ZrSnSe2S2 [P-4] / PBE0@PBE / theoretical max. energy gap near E_F: 2.742 eV / theoretical HOMO-LUMO energy gap ΔE_HL: 2.742 eV
Pb5S2Te3 [C2/m], Bi dopant on a Te site (site 1 of 2), 1 in 9 / DFT-PBEsol / theoretical max. energy gap near E_F: 0.228 eV / theoretical HOMO-LUMO energy gap ΔE_HL: 0.000 eV
cesium lithium barium bromide CsLi2BaBr5 [P4/mmm], S dopant on a Br site (6-fold site), 1 in 20 / DD-r²SCANH (remark: doubtful) / theoretical max. energy gap near E_F: 3.845 eV
In3Al2As4Sb [C2], Mg dopant on an Al site (next to 4 As), 1 in 6 / DFT-HSE06 / theoretical max. energy gap near E_F: 0.782 eV / theoretical HOMO-LUMO energy gap ΔE_HL: 0.000 eV
shortite Na2Ca2C3O9, Ge dopant on a C site (site 1 of 2), 1 in 6 / DFT-HSE06 / theoretical max. energy gap near E_F: 5.181 eV / theoretical HOMO-LUMO energy gap ΔE_HL: 5.181 eV; vs lab value: undoped Na2Ca2C3O9 (Amm2): optical gap 6.05 eV (powder, UV cutoff edge in diffuse reflectance)
scandium indium nitride Sc5In3N8 [P2/m], Zr dopant on a Sc site (site 3 of 4), 1 in 10 / r²SCAN+D3(BJ)-ATM / theoretical max. energy gap near E_F: 1.496 eV / theoretical HOMO-LUMO energy gap ΔE_HL: 0.000 eV
orthorhombic-II hafnium dioxide, Mg dopant on a Hf site, 1 in 8 / DFT-r2SCAN / theoretical max. energy gap near E_F: 3.618 eV / theoretical HOMO-LUMO energy gap ΔE_HL: 0.214 eV; vs lab value: undoped HfO2 (phase not stated): band gap 5.68 eV (approximate value)
scandium copper tin sulfide ScCuSnS3 [Cmc2_1], Cl dopant on a S site (next to 1 Cu, 2 Sc and 1 Sn), 5.56% Cl / DFT-HSE06 / theoretical max. energy gap near E_F: 1.782 eV / theoretical HOMO-LUMO energy gap ΔE_HL: 0.000 eV